DFT results

Mn₂RuAl₃ (#123) by LDA => density of states within about 0.2 eV of the Fermi energy 0.842 states/eV per atom, spin polarisation of the electronic states near the Fermi level -65.59 %, highest spin moment of any atom 1.915 μ_B
ScZnAlSn (#47) by r²SCAN => density of states within about 0.2 eV of the Fermi energy 0.394 states/eV per atom, mean carrier speed at the Fermi energy 6.644 10⁵ m/s, G_VRH 45.58 GPa, E_Hill 114.9 GPa, νH 0.261, vL (polycrystal) 4.966 km s⁻¹
HfFeNiSi₂ (#119), under uniaxial strain of -0.8% in the [001] direction by N12-SX => density of states within about 0.2 eV of the Fermi energy 0.265 states/eV per atom
HfTiCN (#31) by BEEF-vdW => density of states within about 0.2 eV of the Fermi energy 0.303 states/eV per atom
Ca2Ga3Ge (Cm) by BLYP => density of states within about 0.2 eV of the Fermi energy 0.378 states/eV per atom
TaWMo₂C₄ (#156), pressurized to 3 GPa by GGA-PBEsol => density of states within about 0.2 eV of the Fermi energy 0.339 states/eV per atom
ScCo₂Sn (#225) by GGA-PBEsol => density of states within about 0.2 eV of the Fermi energy 0.390 states/eV per atom, mean carrier speed at the Fermi energy 4.037 10⁵ m/s, spin polarisation of the electronic states near the Fermi level 75.08 %, highest spin moment of any atom 0.621 μ_B; vs experiment: ordered moment = 0.55 μB (for Co, magnetization at 5 K)
TaW₆Ru (#123) by LDA => density of states within about 0.2 eV of the Fermi energy 0.721 states/eV per atom
Sn₂C₃ (#44) by r²SCAN => density of states within about 0.2 eV of the Fermi energy 0.219 states/eV per atom
Ti₈Ge (#139) by GGA-PBEsol => density of states within about 0.2 eV of the Fermi energy 1.188 states/eV per atom
LuAu3 (Pmmn), (100) surface, 7.4 Å film by r²SCAN+rVV10 (remark: doubtful) => density of states within about 0.2 eV of the Fermi energy 0.358 states/eV per atom
CaLaZn₃In (#156) by GGA-PBEsol => density of states within about 0.2 eV of the Fermi energy 0.804 states/eV per atom, G_VRH 26.05 GPa, E_Hill 66.37 GPa, second-order elastic constant C11 97.76 GPa, second-order elastic constant C12 28.69 GPa, second-order elastic constant C13 37.03 GPa